When anticotunnite Li2S is calculated with r2SCAN, the volume per atom is 14.4 A^3/atom. When Li2S (Fm-3m) is measured, the volume is 15.62 Å³/atom (diffraction). We ran r2SCAN+rVV10 on NH4CaBr3 [Pnma] and found that its volume per atom is 17.9 A^3/atom. We ran HSE06 on tetragonal Rh6NbHf [#123] and found that its volume per atom is 14.5 A^3/atom. When orthorhombic Rb2PO3F [#62] is calculated with r2SCAN, the volume per atom is 18.1 A^3/atom. In the lab, it shows a volume of 17.91 Å³/atom (130 K, diffraction). We ran r2SCAN on Ti2TaWMo2Co2 [Pmm2] (2 + 2 superlattice) (remark: doubtful) and found that its volume per atom is 15.0 A^3/atom. When orthorhombic Mg2SrO3 [#71] (ISPIN = 1) is calculated with r2SCAN, the volume per atom is 12.2 A^3/atom. When TiSi [P4/mmm] is calculated with GAM, the volume per atom is 13.2 A^3/atom. We ran r2SCAN on monoclinic ZnCuLiGeO4 [#7] and found that its volume per atom is 11.3 A^3/atom. We ran HSE06 on tetragonal V3HfN4 [#139] and found that its volume per atom is 9.3 A^3/atom. We ran r2SCAN on rhombohedral ordered CaSe0.5S0.5 [#166] and found that its volume per atom is 24.6 A^3/atom. We ran r2SCAN on tetragonal In4LaCa3 [#123] and found that its volume per atom is 28.9 A^3/atom. When orthorhombic Bi3YLa2 [#71] is calculated with r2SCAN+rVV10, the volume per atom is 34.6 A^3/atom.